Compound; Space group; Case; Functional; Remark; Result; experimental value
ZrS2 (zirconium disulphide); P6_3mc; p-type conduction; r2SCAN + spin-orbit coupling; The undoped crystal's own electrons and holes change the coefficient by 10 μV/K or more up to 10¹⁸ per cm³ at 900 K, and the second set's often at heavier doping and lower temperature too. Those values hang on the gap, and on giving electrons and holes the same relaxation time. r2SCAN usually makes a gap too narrow. HSE06 gives these bands a gap of 1.77 eV; "peak thermoelectric power factor per relaxation time at 300 K 12 ×10¹⁰ W/(m K² s); peak thermoelectric power factor per relaxation time at 900 K 55 ×10¹⁰ W/(m K² s)"; -
Pd8Ge2Sb; C2/m; -; r2SCAN; -; "orbital-resolved DOS at E_F for Pd 4d (eV⁻¹ per Pd atom) 0.28; orbital-resolved DOS at E_F for Ge 4s (eV⁻¹ per Ge atom) 0.078; orbital-resolved DOS at E_F for Ge 4p (eV⁻¹ per Ge atom) 0.42; orbital-resolved DOS at E_F for Sb 5s (eV⁻¹ per Sb atom) 0.080; orbital-resolved DOS at E_F for Sb 5p (eV⁻¹ per Sb atom) 0.48"; -
AlB2-type chromium diboride; -; at 600 K; r2SCAN; -; "phonon frequency at which cumulative κ_lat reaches 50% of the total 142 cm-1; phonon frequency at which cumulative κ_lat reaches 90% of the total 559 cm-1"; -
Cu3Fe4CmO12; Im-3; -; r2SCAN+U; -; "formation energy relative to the convex hull 8 meV atom⁻¹; theoretical density 7.00 g cm⁻³; total moment μ_tot 0.00 μB per formula unit; energy of formation including the spin-orbit interaction -1.584 eV/atom"; -
AlB3Sb4; R3m; -; r2SCAN; -; mean atomic volume 20.7 Å^3/atom; -
CuTe2Br; P2_1/c; -; HSE06 + spin-orbit coupling; -; "Seebeck coefficient along the most conductive principal axis at 600 K without doping -531 μV K⁻¹; Seebeck coefficient along the most conductive principal axis at 900 K without doping -467 μV K⁻¹; Seebeck coeff. (intrinsic, 2nd most conductive direction, 600 K) -253 μV K⁻¹; Seebeck coeff. (intrinsic, 2nd most conductive direction, 900 K) -168 μV K⁻¹; zero-doping Seebeck coefficient at 600 K in the third most conductive principal direction -29 μV K⁻¹; zero-doping Seebeck coefficient at 900 K in the third most conductive principal direction -16 μV K⁻¹"; -
Sr3AlAs3; Cmce; Mg atom occupying an Al lattice site; r2SCAN+rVV10 with HSE06 band edges; further charges may be stable; "charge-state transition level (0/−) referenced to the VBM 0.23 eV; charge-state transition level (0/−) under the CBM 1.36 eV"; -
NbCo2Fe; P4/mmm; -; rVV10; not the ground state; mean atomic volume 13.1 Å^3/atom; -
InSnBi; I4_1md; -; r2SCAN with the coupling to phonons; -; electronic heat capacity coefficient γ_el (r2SCAN functional) 6.76 mJ/(mol K²); -
LaCo2Ge; P6_3/mmc; -; r2SCAN; -; "spectral extent of optical hyperbolicity 0.00 eV; mean imaginary part of the interband dielectric function from 800 to 2500 nm 26"; -
CsZnSb; P6_3/mmc; -; PET-MAD-S 1.6 (machine-learned potential); -; bulk modulus B_0 25 GPa; -
ZnCr2O4(100)/MgAl2O4(100) heterojunction; -; -; r2SCAN+rVV10 with HSE06 band edges; -; "valence-band edge of ZnCr2O4 above that of MgAl2O4 1.66 eV; conduction-band edge of ZnCr2O4 above that of MgAl2O4 -1.35 eV"; -
LaScIn2; Fm-3m; -; r2SCAN; -; "reflectance trough wavelength 540 nm; reflectance R(λ_dip) 53 %"; -
Al(100) on top of HoS(100); -; -; r2SCAN+rVV10; -; "W_sep 1.35 J m-2; minimum interfacial distance 3.02 Å; interfacial contact potential 1.88 eV"; -
γ-Na2BeF4; Pnma; -; r2SCAN; -; "theoretical density 2.53 g cm⁻³; energy relative to the most stable decomposition products -30 meV atom⁻¹; crystal binding energy relative to isolated atoms 4.60 eV/atom"; density 2.475 g/cm³ (orthorhombic S1_2)
Ba2LaTaO6; C2/m; -; PBEsol; -; frequency of the lowest Γ-point optical mode (negative values denote imaginary frequencies) 64.80 cm-1; -
RuW3Ni2Co2Al8; Fmmm; -; MACE-MPA-0 (machine-learned potential); doubtful: it relaxed to a cell whose proportions differ from the given one's by over 8%; frequency of the lowest Γ-point optical mode (negative values denote imaginary frequencies) -31.56 cm-1; -
Cd2TeS; Pna21; -; r2SCAN+rVV10; -; "theoretical density 5.42 g cm⁻³; crystal binding energy relative to isolated atoms 2.68 eV/atom"; -
NaNi2AlO6; P1; -; r2SCAN+U+rVV10; -; mean atomic volume 11.0 Å^3/atom; -
ScFeSi; Pnma; no spin; r2SCAN; -; mean atomic volume 14.5 Å^3/atom; -
YSBr; Pmmn; -; r2SCAN+rVV10 shifted to the HSE06 gap; -; "long-wavelength index of refraction 2.10; electronic contribution to the dielectric constant 4.42; n at 589 nm 2.18; Δn (long-wavelength limit) 0.106; birefringence at 589 nm 0.140; Abbe value 18"; -
NaCuSe; Cmcm; at 6 GPa; r2SCAN; -; mean atomic volume 18.4 Å^3/atom; NaCuSe (P4/nmm) at ambient pressure: volume 19.11 Å³/atom (diffraction)
Li4Mg2ZnCdAs4; I-42m; -; HSE06; -; "highest Gamma-point phonon wavenumber of the calculated cell 387.8 cm-1; energy of mixing ΔE_mix (reference states: Li2MgZnAs2 and Li2MgCdAs2, both in space group P-4m2) -0.282 meV atom⁻¹"; -
Ba4AlAs4; P4_2/nmc; -; r2SCAN+rVV10; -; "real relative permittivity (n² − k²) at 633 nm 7.3; imaginary part of the dielectric function at 633 nm 4.2"; -
NbW2Ir3; P4/mmm; -; PBEsol; -; "frequency of the lowest Γ-point optical mode (negative values denote imaginary frequencies) 76.88 cm-1; phonon contribution to the basal-plane electrical resistivity at 300 K 8.407 micro-ohm cm; e-ph resistivity at 300 K (I ∥ c) 13.77 micro-ohm cm; EPC constant λ 0.437; electron mean free path λ (300 K) 9.178 nm"; -
Sr3RhTi2O9; P-3m1; -; r2SCAN; -; mean local plus induced spin moment per Rh atom 1 μ_B; -
La6Cu2Au; Immm; -; r2SCAN; -; "number of electrons in occupied 5d states per Au atom 9.5; normalized first moment of the occupied Au 5d projected density of states about E_F -4.86 eV"; -
ScRhF6; R-3; -; r2SCAN; -; ω_LO,max 669 cm-1; -
YPtSi; Pnma; -; r2SCAN; -; E_f -1.28 eV/atom; -
Rb5Au3O2; Pbam; -; r2SCAN+rVV10; -; "ω_max 570 cm-1; average phonon frequency 123 cm-1; Debye temperature θ_D from the average phonon frequency 236 K; maximum phonon gap width Δω_max 211 cm-1; E_ZPE 22.9 meV atom⁻¹; mass-specific isochoric heat capacity at 298 K 0.225 J/g·K"; -
MgNbIr2; I4/mmm; -; r2SCAN; -; "density of states at the Fermi level with spin-orbit coupling 0.27 per eV per atom; cohesive energy per atom with spin-orbit coupling (SOC) 5.79 eV/atom"; -
La3Pd9PtB2; P-3m1; -; r2SCAN; -; "unscreened free-carrier plasma energy ħω_p 2.72 eV; smallest eigenvalue of the unscreened plasma frequency tensor 2.54 eV; ħω of the lowest plasmon 9.55 eV; −ε_1/ε_2 at 633 nm 0.03; solar absorptance at zero transmittance 46 %; T_vis of a 10 nm film 28 %"; -